Computed values

## tetragonal NSc2ZnZr (P4/mmm)
DFT (r2SCAN) results
volume per atom: 17.0 Å3/atom

## rhombohedral ordered Sc2ZnIn0.5Ga0.5 (R-3m)
DFT (r2SCAN) results
volume per atom: 19.4 Å3/atom

## tetragonal AlMg4Pd (I422)
DFT (r2SCAN) results
volume per atom: 19.6 Å3/atom

## rhombohedral K3NaNp3Se8 (R-3m)
r2SCAN+rVV10 results
volume per atom: 30.5 Å3/atom

## B1 PbSe
r2SCAN+rVV10 results
volume per atom: 28.9 Å3/atom
experiment: volume = 28.67 Å³/atom (298 K, diffraction)

## tetragonal CoFeGaMn (I-4m2), superlattice period 3 + 3
PET-OMat-S (machine-learned potential) results
volume per atom: 11.7 Å3/atom

## cubic Fe2InTa (Fm-3m)
MACE-MPA-0 (machine-learned potential) results
volume per atom: 14.8 Å3/atom

## rhombohedral Sb6SeTe2 (R-3m)
r2SCAN+rVV10 results
volume per atom: 32.2 Å3/atom